DFT results

When orthorhombic RhSb in Pnma is calculated with r²SCAN, the volume is 18.6 Å³ per atom. Experimentally, RhSb (Pnma) has a volume of 18.23 Å³/atom (diffraction).
We ran r²SCAN on orthorhombic Rb2XeF8 in Imm2 and found that its volume is 17.5 Å³ per atom.
When trigonal K2Ca7 in P-3m1 is calculated with r²SCAN+rVV10, the volume is 47.1 Å³ per atom.
We ran HSE on Pb3SnSe4 in C2/m (at 1 GPa) and found that its volume is 28.3 Å³ per atom.
We ran GGA-PBEsol on tetragonal TiMo2SiN2 in P4mm and found that its volume is 11.8 Å³ per atom.
We ran r²SCAN+D3(BJ)-ATM on trigonal ordered Sn0.75Ge0.25S0.5Se1.5 in P3m1 and found that its volume is 24.9 Å³ per atom.
We ran r²SCAN+D3(BJ) on triclinic H3BOF4 in P-1 (remark: doubtful: two programs disagree under rVV10) and found that its volume is 8.8 Å³ per atom. As measured, it has a volume of 9.84 Å³/atom (diffraction).
We ran GGA-PBEsol on orthorhombic VMnCoNi in Pmmm (remark: doubtful) and found that its volume is 10.8 Å³ per atom.
When rhombohedral Ca2Ni6BP in R-3m is calculated with r²SCAN, the volume is 13.7 Å³ per atom.
We ran PET-MAD-S 1.6 (machine-learned potential) on Au2In2C3 in R3m and found that its volume is 16.7 Å³ per atom.
We ran GGA-PBEsol on tetragonal CuCd2AlS4 in I-4 and found that its volume is 21.1 Å³ per atom.
When tetragonal ZrAuAg in I4mm is calculated with TM, the volume is 18.4 Å³ per atom.
When trigonal PbZnBiH in P3m1 is calculated with optPBE-vdW, the volume is 22.8 Å³ per atom.
We ran r²SCAN+rVV10 on trigonal NbVTe3 in P3m1 and found that its volume is 25.1 Å³ per atom.
We ran r²SCAN on triclinic K4Ag6BaF24 in P1 and found that its volume is 17.1 Å³ per atom.
When monoclinic CoI3 in C2/m (uniaxial strain ∥ [010]: -1.6%) is calculated with r²SCAN+rVV10, the volume is 30.8 Å³ per atom.